Crystal  Space group  System  observed  Method  Result
In$_{2}$Ir$_{3}$La$_{5}$  No. 199  -  -  r2SCAN  distance to the convex hull 2 meV/atom; energy of cohesion 5.34 eV per atom; Fermi-level density of states 1.11 per eV per atom; bare linear specific-heat coefficient γ$_{b}$ 26.2 mJ/(mol K²); theoretical density 9.37 g/cm^3; ΔE$_{f}$ with SOC -0.747 eV per atom
AsPRh$_{3}$  No. 24  under biaxial strain of +1.6% in the (100) plane  -  PBEsol+DMFT  coefficient of the T-linear term in the electronic heat capacity 5.975 mJ/(mol K²)
LaNiO3  Imma  -  LaNiO3 (R-3c): Sommerfeld coefficient = 11.7 mJ/(mol K²) (on a single crystal)  PBEsol+DMFT  coefficient of the T-linear term in the electronic heat capacity 9.230 mJ/(mol K²)
FeIr$_{8}$  No. 139  under biaxial strain of +2% in the (001) plane  -  PBEsol+DMFT  coefficient of the T-linear term in the electronic heat capacity 31.995 mJ/(mol K²)